DFT results

## ZrTiNbN₃ (P3m1, #156)
GGA-PBEsol results
volume per atom: 10.5 Å³ per atom

## AuCu₂Al (Pmmm, #47)
r2SCAN meta-GGA results
volume per atom: 13.7 Å³ per atom

## Rb₄Ge(P₂Se₆)₂ (Pca2₁, #29)
GGA-PBE results
volume per atom: 33.5 Å³ per atom
experiment: volume = 30.18 Å³/atom (293 K, diffraction)

## Zn₂Mo₅Te₁₂ (Fmm2, #42)
r2SCAN+rVV10 results
volume per atom: 27.0 Å³ per atom

## LiAgTiO₃ (C2/c, #15)
HSE06 hybrid DFT results
volume per atom: 10.7 Å³ per atom

## BaLaZn4 (P6/mmm)
HSE06 hybrid DFT results
volume per atom: 26.3 Å³ per atom

## WNi₉Ge₂ (P4/mmm, #123)
r2SCAN meta-GGA results
volume per atom: 11.3 Å³ per atom

## YIn3O3 (I4132)
r2SCAN meta-GGA results
volume per atom: 18.2 Å³ per atom

## orthorhombic SrH₂
revPBE+D3 results
volume per atom: 14.3 Å³ per atom
experiment: volume = 14.93 Å³/atom (293 K, diffraction)

## Ca₂Ni₂O₅ (P4/mmm, #123), +1.2% biaxial strain in the (110) plane
HSEsol results
volume per atom: 10.8 Å³ per atom

## GdRhPt (Imma)
r2SCAN meta-GGA results
volume per atom: 18.3 Å³ per atom

## Cs2TlSb (Imm2)
r2SCAN+rVV10 results
volume per atom: 43.8 Å³ per atom

## Hf₃Ru₃As₂Te (P6̄2m, #189)
r2SCAN+rVV10 results
volume per atom: 16.8 Å³ per atom

## Magnéli phase V₄O₇
B3LYP results
volume per atom: 10.3 Å³ per atom
experiment: volume = 9.82 Å³/atom (diffraction)

## Ca3Cd2P4 (C2/m)
r2SCAN+D3(BJ)-ATM results
volume per atom: 22.0 Å³ per atom

## CrGa₄Ge (C2/m, #12)
r2SCAN meta-GGA results
volume per atom: 18.3 Å³ per atom